| formula | symmetry | system | theory | remark | result | observed |
|---|---|---|---|---|---|---|
| triclinic InGa₅N₄As₂ | No. 1 | - | PET-OMat-S (machine-learned potential) | - | lowest optical phonon at the zone centre (negative if imaginary) 71.13 cm⁻¹ | - |
| rhombohedral MoNi₃ | No. 166 | - | DFT-r2SCAN | - | lowest optical phonon at the zone centre (negative if imaginary) 96.79 cm⁻¹ | - |
| orthorhombic PdAg₅ | No. 65 | +0.8% (100) biaxial strain | DFT-HSE06 | - | lowest optical phonon at the zone centre (negative if imaginary) 90.13 cm⁻¹ | - |
| rhombohedral Pb₂CdSnTe₄ | No. 160 | under uniaxial strain of +1% in the [0001] direction | DFT-PBEsol | - | lowest optical phonon at the zone centre (negative if imaginary) 42.56 cm⁻¹ | - |
| cubic K₂VMnF₆ | No. 225 | - | DFT-PBEsol | - | lowest optical phonon at the zone centre (negative if imaginary) -49.77 cm⁻¹ | - |
| tetragonal CoRh₂Pt | No. 119 | - | HSEsol | - | lowest optical phonon at the zone centre (negative if imaginary) -72.02 cm⁻¹ | - |
| Al2PAs | P-4m2 | - | DFT-PBEsol | - | lowest optical phonon at the zone centre (negative if imaginary) 113.3 cm⁻¹; mean lattice thermal conductivity at 300 K 50.87 W/(m K); lattice thermal conductivity across the c axis at 300 K 53.85 W/(m K); lattice thermal conductivity along the c axis at 300 K 44.91 W/(m K); mean lattice thermal conductivity at 300 K with a single isotope of each element 50.87 W/(m K) | - |
| monoclinic AgMgBi | No. 12 | - | PET-OMat-S (machine-learned potential) | - | lowest optical phonon at the zone centre (negative if imaginary) 27.23 cm⁻¹ | - |
| Li2CdF6 | Fm-3m | - | PET-MAD-S 1.6 (machine-learned potential) | - | lowest optical phonon at the zone centre (negative if imaginary) -230.0 cm⁻¹ | - |
| orthorhombic TiNbC₂ | No. 25 | fixed WNbC₂ cell | MACE-MPA-0 (machine-learned potential) | - | lowest optical phonon at the zone centre (negative if imaginary) 103.1 cm⁻¹ | - |
| hexagonal Ba₂AuCuP₂ | No. 187 | - | DFT-HSE06 | - | lowest optical phonon at the zone centre (negative if imaginary) 67.37 cm⁻¹ | - |
| γ-gallium monoselenide | - | [112̄0]–[11̄00] shear strain: +3% | DFT (LDA) | - | lowest optical phonon at the zone centre (negative if imaginary) 55.76 cm⁻¹ | - |
| GaAl6Sb7 | R3m | - | DFT-PBEsol | - | lowest optical phonon at the zone centre (negative if imaginary) 27.58 cm⁻¹ | - |
| rhombohedral BaHfBi₂ | No. 166 | +2% (0001) biaxial strain | DFT-PBEsol | - | lowest optical phonon at the zone centre (negative if imaginary) 73.00 cm⁻¹ | - |
| monoclinic WAlO₄ | No. 12 | +2% (001) biaxial strain | PET-OMAD-S+D3(BJ) (machine-learned potential) | - | lowest optical phonon at the zone centre (negative if imaginary) 158.7 cm⁻¹ | - |
| AgCo4Sn | F-43m | - | DFT-r2SCAN | doubtful | lowest optical phonon at the zone centre (negative if imaginary) -208.3 cm⁻¹ | - |
| cubic Mg₂GeSe₄ | No. 227 | - | PET-MAD-S 1.6 (machine-learned potential) | - | lowest optical phonon at the zone centre (negative if imaginary) 66.84 cm⁻¹ | - |
| hexagonal BaAgSn | No. 187 | - | DFT-HSE06 | - | lowest optical phonon at the zone centre (negative if imaginary) 87.39 cm⁻¹ | - |
| rhombohedral CsBrF₂ | No. 166 | - | DFT-PBEsol | - | lowest optical phonon at the zone centre (negative if imaginary) 48.95 cm⁻¹; mean electronic relative permittivity 2.205; long-wavelength refractive index (mean over directions) 1.485; birefringence (extraordinary less ordinary index) 0.182 | - |
| rhombohedral Zr₃Te₅Se | No. 146 | fixed Pt₃Te₅Se cell | r²SCAN+D3(BJ) | - | lowest optical phonon at the zone centre (negative if imaginary) 35.38 cm⁻¹ | - |
| tetragonal Fe₃Rh₄Ge | No. 123 | external pressure of 8 GPa | DFT-r2SCAN | - | lowest optical phonon at the zone centre (negative if imaginary) 103.0 cm⁻¹ | - |
| tetragonal Li₂ZnSiS₄ | No. 121 | - | DFT-r2SCAN | - | lowest optical phonon at the zone centre (negative if imaginary) 113.4 cm⁻¹; mean electronic relative permittivity 4.402; long-wavelength refractive index (mean over directions) 2.098; birefringence (extraordinary less ordinary index) -0.134 | - |
| marcasite-type ruthenium diarsenide | - | under uniaxial strain of +2% in the [001] direction | DFT-r2SCAN | - | lowest optical phonon at the zone centre (negative if imaginary) 133.0 cm⁻¹; mean lattice thermal conductivity at 300 K 32.95 W/(m K); mean lattice thermal conductivity at 300 K with a single isotope of each element 36.09 W/(m K) | unstrained RuAs2 (Pnnm): thermal conductivity = 16 W/(m K) (polycrystal, 295 K, laser flash) |
| hexagonal TiNbGaC | No. 187 | - | DFT-PBEsol | - | lowest optical phonon at the zone centre (negative if imaginary) 89.21 cm⁻¹; resistivity from phonons at 300 K (in the basal plane) 24.58 μΩ cm; resistivity from phonons at 300 K (along c) 42.32 μΩ cm; electron-phonon coupling constant λ 0.238; electrons' mean free path at 300 K 8.344 nm | - |